Calculated properties

r2SCAN meta-GGA gives ThBi in Fm-3m an electrical resistivity at 300 K of 32.1 μΩ·cm. GGA-PBEsol gives HfMoN2 in P-6m2 (remark: doubtful) an electrical resistivity at 300 K of 132.3 μΩ·cm. GGA-PBEsol predicts that B11 TiAu in P4/nmm, #129 has an electrical resistivity at 300 K of 15.5 μΩ·cm. GGA-PBEsol predicts that Hf₂P₃Se in P4mm, #99 has an electrical resistivity at 300 K of 30.6 μΩ·cm. r2SCAN meta-GGA predicts that InTe in Fm3̄m, #225 (at 8 GPa) has an electrical resistivity at 300 K of 11.1 μΩ·cm. r2SCAN meta-GGA predicts that Ca₂MgPd₂ in Immm, #71 has an electrical resistivity at 300 K of 7.3 μΩ·cm. Experimentally, TiAl3 (I4/mmm) has a resistivity of 20 μΩ cm (film, approximate value). GGA-PBEsol gives D022 TiAl₃ an electrical resistivity at 300 K of 10.0 μΩ·cm. r2SCAN meta-GGA gives NbW₂ in I4/mmm, #139 an electrical resistivity at 300 K of 3.7 μΩ·cm. GGA-PBEsol gives TaWMo₂ in F4̄3m, #216 an electrical resistivity at 300 K of 5.3 μΩ·cm. When IrO2 (P42/mnm) at ambient pressure is measured, the resistivity is 30 μΩ cm (295 K). GGA-PBEsol gives IrO₂ in P4₂/mnm, #136 (at 3 GPa) an electrical resistivity at 300 K of 7.7 μΩ·cm. GGA-PBEsol predicts that Ir2P in Fm-3m has an electrical resistivity at 300 K of 4.3 μΩ·cm. r2SCAN meta-GGA predicts that NbWMo in I4mm, #107 has an electrical resistivity at 300 K of 3.9 μΩ·cm. GGA-PBEsol gives delta-Al₃Ni₂ an electrical resistivity at 300 K of 5.2 μΩ·cm. r2SCAN meta-GGA predicts that Co₂P in Fm3̄m, #225 has an electrical resistivity at 300 K of 4.6 μΩ·cm. r2SCAN meta-GGA gives Ni3Ga2Ge in P6/mmm an electrical resistivity at 300 K of 10.1 μΩ·cm. GGA-PBEsol gives TiLi₂Al in Fm3̄m, #225 an electrical resistivity at 300 K of 47.7 μΩ·cm. GGA-PBEsol gives YGa2Si2 in P-3m1 an electrical resistivity at 300 K of 16.2 μΩ·cm. Experimentally, unstrained Lu (P63/mmc) has a resistivity of 58.2 μΩ cm (polycrystal, 295 K, handbook value). GGA-PBEsol predicts that hexagonal close-packed Lu (+2% uniaxial strain along [0001]) has an electrical resistivity at 300 K of 43.7 μΩ·cm. As measured, TaC0.75 (alloy, γ, Fm-3m) has a resistivity of 110.8 μΩ cm. GGA-PBEsol predicts that zeta-Ta4C3 in R-3m has an electrical resistivity at 300 K of 21.7 μΩ·cm. r2SCAN meta-GGA predicts that rock-salt YAs (remark: doubtful) has an electrical resistivity at 300 K of 34.6 μΩ·cm. r2SCAN meta-GGA gives ZrMoC₂ in P6̄m2, #187 an electrical resistivity at 300 K of 31.4 μΩ·cm. GGA-PBEsol predicts that PtCu in I4₁/amd, #141 has an electrical resistivity at 300 K of 12.5 μΩ·cm. GGA-PBEsol predicts that Hf2Ni in I4/mcm has an electrical resistivity at 300 K of 114.3 μΩ·cm. When unstrained Na (bcc, Im-3m) is measured, the resistivity is 4.6 μΩ cm (293 K). GGA-PBEsol gives Na in Im3̄m, #229 (-1% biaxial strain in the (110) plane) an electrical resistivity at 300 K of 3.5 μΩ·cm.